Computed values

| formula | symmetry | case | theory | result | lab value |
|---|---|---|---|---|---|
| ZrGe2 (zirconium digermanide) | Cmcm, No. 63 | - | DFT-r2SCAN | average atomic volume at 300 K 18.44 A^3/atom; density at 300 K 7.10 g/cm3; static bulk modulus 115 GPa; incompressibility at 0 K 114 GPa; incompressibility at 300 K 111 GPa; Cp at 300 K 72.3 J/(mol K) | volume = 17.78 Å³/atom (diffraction) |
| CoIr2In3 | P-3m1, No. 164 | on the lattice of CoNi2In3 | PBEsol+DMFT | Sommerfeld constant 23.154 mJ/(mol K²) | - |
| Pt2AgZn6 | C2/m, No. 12 | - | DFT-r2SCAN | E_above_hull 56 meV atom⁻¹; cohesive energy 2.90 eV/atom; N(EF) 0.29 per eV per atom; γ_bare 6.12 mJ/(mol K²); mass density 11.43 g/cm3; ΔHf (incl. SOC) -0.321 eV/atom | - |
| Ni2GeSe4 | Fd-3m, No. 227 | - | PBEsol+DMFT | Sommerfeld constant 17.360 mJ/(mol K²) | - |
| MoNO5 | C2/c, No. 15 | at 4 GPa | PBEsol+DMFT | Sommerfeld constant 17.206 mJ/(mol K²) | - |
| HfTe2 (hafnium(IV) telluride) | P-3m1, No. 164 | - | PET-OMAD-S (machine-learned potential) | orientation-averaged linear thermal expansion coefficient αL(300 K) 16.07 ppm/K; Grüneisen coefficient at a temperature of 300 K 0.887; constant-pressure heat capacity (Cp) at 300 K 73.95 J/(mol K); entropy at 298.15 K 132.03 J/(mol K) | - |
| YNi4P2 | P42/mnm | - | DFT-r2SCAN | E_above_hull 9 meV atom⁻¹; cohesive energy 5.07 eV/atom; N(EF) 0.72 per eV per atom; γ_bare 11.90 mJ/(mol K²); mass density 7.19 g/cm3 | - |
| AlW4S8 | F-43m, No. 216 | - | DFT-r2SCAN | E_above_hull 72 meV atom⁻¹; cohesive energy 5.39 eV/atom; N(EF) 0.61 per eV per atom; γ_bare 18.6 mJ/(mol K²); mass density 7.28 g/cm3; ΔHf (incl. SOC) -0.837 eV/atom | - |
| Sr3Cr(BO3)3 | R-3, No. 148 | - | r2SCAN+U | heat capacity Cv at 50 K 38 J/(mol K); heat capacity Cv at 100 K 115 J/(mol K); heat capacity Cv at 200 K 211 J/(mol K); heat capacity Cv at 298 K 266 J/(mol K); heat capacity Cv at 600 K 344 J/(mol K); heat capacity Cv at 1000 K 376 J/(mol K) | - |
| Ag2GeS3 | Imm2, No. 44 | - | DFT-r2SCAN | phonon contribution to the entropy (T = 50 K) 52.2 J/(mol K); phonon contribution to the entropy (T = 100 K) 102.6 J/(mol K); phonon contribution to the entropy (T = 200 K) 178.8 J/(mol K); phonon contribution to the entropy (T = 298 K) 232.2 J/(mol K); phonon contribution to the entropy (T = 600 K) 331.8 J/(mol K); phonon contribution to the entropy (T = 1000 K) 407.4 J/(mol K) | Ag2GeS3 (Cmc21): standard entropy = 239.1 J/(mol K) (298 K, EMF) |
| Cr2RhN | R3m, No. 160 | (11-20) face, 4.0 Å film | PBEsol+DMFT | Sommerfeld constant 25.060 mJ/(mol K²) | - |
| Fr2Ag2ZrSe4 | C222, No. 21 | - | r2SCAN+rVV10 | phonon contribution to the entropy (T = 50 K) 99.0 J/(mol K); phonon contribution to the entropy (T = 100 K) 205.2 J/(mol K); phonon contribution to the entropy (T = 200 K) 341.1 J/(mol K); phonon contribution to the entropy (T = 298 K) 425.7 J/(mol K); phonon contribution to the entropy (T = 600 K) 580.5 J/(mol K); phonon contribution to the entropy (T = 1000 K) 694.8 J/(mol K) | - |
| PbRuO3 | Pnma, No. 62 | at 8 GPa | PBEsol+DMFT | Sommerfeld constant 18.625 mJ/(mol K²) | - |
| FeSn with 1 of 12 Fe atoms replaced by Co | - | - | DFT-r2SCAN | excess volume relative to the pure elements -6.48 %; formation energy 0.00715 eV/atom; energy relative to competing phases 0.027 eV/atom | - |
| Mg2HfZn3 | P4/mmm, No. 123 | - | DFT-r2SCAN | E_above_hull 50 meV atom⁻¹; cohesive energy 2.51 eV/atom; N(EF) 0.35 per eV per atom; γ_bare 4.92 mJ/(mol K²); mass density 6.78 g/cm3; ΔHf (incl. SOC) -0.141 eV/atom | - |
| BaRu2BP | I4mm, No. 107 | - | DFT-r2SCAN | E_above_hull 0.0 meV atom⁻¹; cohesive energy 5.57 eV/atom; N(EF) 0.20 per eV per atom; γ_bare 2.35 mJ/(mol K²); mass density 6.72 g/cm3 | - |
| Zn2SiO4-III | Pnma | - | r2SCAN+rVV10, quasi-harmonic to first order, at constant pressure, with the electrons' part, if any | heat capacity at constant pressure at 300 K (r2SCAN) 122.5 J/(mol K) | Zn2SiO4 (R-3): heat capacity = 123.3 J/(mol K) (298.15 K, evaluated compilation) |
| Hf2Ti3Ge4 | P21/c, No. 14 | - | DFT-r2SCAN | E_above_hull 0.0 meV atom⁻¹; cohesive energy 5.52 eV/atom; N(EF) 0.60 per eV per atom; γ_bare 12.69 mJ/(mol K²); mass density 8.70 g/cm3; ΔHf (incl. SOC) -0.815 eV/atom | - |
| Co2AsP | Pmc21 | - | DFT-r2SCAN | E_above_hull 88 meV atom⁻¹; cohesive energy 4.25 eV/atom; N(EF) 0.33 per eV per atom; γ_bare 3.16 mJ/(mol K²); mass density 7.56 g/cm3 | - |
| Ti12NiZn3 | P4/mmm, No. 123 | - | DFT-r2SCAN | E_above_hull 65 meV atom⁻¹; cohesive energy 4.17 eV/atom; N(EF) 0.98 per eV per atom; γ_bare 36.8 mJ/(mol K²); mass density 5.44 g/cm3 | - |
| CaMg3Sn2 | C2/m, No. 12 | - | DFT-r2SCAN | E_above_hull 89 meV atom⁻¹; cohesive energy 2.66 eV/atom; N(EF) 0.27 per eV per atom; γ_bare 3.78 mJ/(mol K²); mass density 3.71 g/cm3; ΔHf (incl. SOC) -0.368 eV/atom | - |
| Rh3Al | I4/mmm, No. 139 | - | DFT-r2SCAN | E_above_hull 67 meV atom⁻¹; cohesive energy 5.49 eV/atom; N(EF) 0.66 per eV per atom; γ_bare 6.16 mJ/(mol K²); mass density 10.2 g/cm3 | Rh3Al (phase not stated): density = 10.089 g/cm³ (X-ray) |
| GeO2 (germanium oxide) | Ama2, No. 40 | - | PET-OMAD-S (machine-learned potential) | lowest zone-center optical phonon frequency (negative if imaginary) 27.13 cm^-1; orientation-averaged linear thermal expansion coefficient αL(300 K) 3.281 ppm/K; Grüneisen coefficient at a temperature of 300 K 0.151; constant-pressure heat capacity (Cp) at 300 K 53.58 J/(mol K); entropy at 298.15 K 62.04 J/(mol K) | GeO2 (amorphous): Grüneisen parameter = 0.2 (293 K); GeO2 (amorphous, fused GeO2): linear thermal expansion coefficient = 7.6 10⁻⁶/K; GeO2 (hexagonal, P3121): heat capacity = 52.13 J/(mol K) (298 K); GeO2 (tetragonal, P42/mnm): standard entropy = 39.71 J/(mol K) (298 K) |
| YTa2Ni2 | I4/mmm, No. 139 | - | PBEsol+DMFT | Sommerfeld constant 18.460 mJ/(mol K²) | - |
| Y2ZnSe4 spinel | - | - | r2SCAN+rVV10 | phonon contribution to the entropy (T = 50 K) 32.9 J/(mol K); phonon contribution to the entropy (T = 100 K) 98.0 J/(mol K); phonon contribution to the entropy (T = 200 K) 198.1 J/(mol K); phonon contribution to the entropy (T = 298 K) 263.2 J/(mol K); phonon contribution to the entropy (T = 600 K) 382.9 J/(mol K); phonon contribution to the entropy (T = 1000 K) 471.1 J/(mol K) | - |
| Mg3Pt2Zn2 | C2/m, No. 12 | - | DFT-r2SCAN | E_above_hull 105 meV atom⁻¹; cohesive energy 3.32 eV/atom; N(EF) 0.30 per eV per atom; γ_bare 4.97 mJ/(mol K²); mass density 8.99 g/cm3; ΔHf (incl. SOC) -0.523 eV/atom | - |
| LaRhGeO | P4/nmm, No. 129 | - | PBEsol+DMFT | Sommerfeld constant 3.272 mJ/(mol K²) | - |
| LaRhPt4 | Cmmm, No. 65 | - | DFT-r2SCAN | E_above_hull 0.0 meV atom⁻¹; cohesive energy 6.11 eV/atom; N(EF) 0.53 per eV per atom; γ_bare 7.56 mJ/(mol K²); mass density 15.39 g/cm3; ΔHf (incl. SOC) -0.743 eV/atom | - |
| Bi2MnF12 | P1, No. 1 | - | r2SCAN+U | heat capacity Cv at 50 K 75 J/(mol K); heat capacity Cv at 100 K 160 J/(mol K); heat capacity Cv at 200 K 264 J/(mol K); heat capacity Cv at 298 K 312 J/(mol K); heat capacity Cv at 600 K 356 J/(mol K); heat capacity Cv at 1000 K 368 J/(mol K) | - |
| Mo2CoB2 | Immm, No. 71 | - | DFT-r2SCAN | heat capacity Cv at 50 K 7.5 J/(mol K); heat capacity Cv at 100 K 37.0 J/(mol K); heat capacity Cv at 200 K 76.0 J/(mol K); heat capacity Cv at 298 K 96.0 J/(mol K); heat capacity Cv at 600 K 116.0 J/(mol K); heat capacity Cv at 1000 K 121.5 J/(mol K) | - |
| ordered NbW0.5Mo0.5 | F-43m, No. 216 | - | DFT-PBEsol | lowest zone-center optical phonon frequency (negative if imaginary) 181.5 cm^-1; orientation-averaged linear thermal expansion coefficient αL(300 K) 5.426 ppm/K; Grüneisen coefficient at a temperature of 300 K 1.651; constant-pressure heat capacity (Cp) at 300 K 47.84 J/(mol K); entropy at 298.15 K 60.60 J/(mol K) | - |
| Ba2CoPtN | P4/mmm, No. 123 | - | DFT-r2SCAN | E_above_hull 81 meV atom⁻¹; cohesive energy 4.46 eV/atom; N(EF) 0.18 per eV per atom; γ_bare 2.15 mJ/(mol K²); mass density 7.84 g/cm3; ΔHf (incl. SOC) -0.576 eV/atom | - |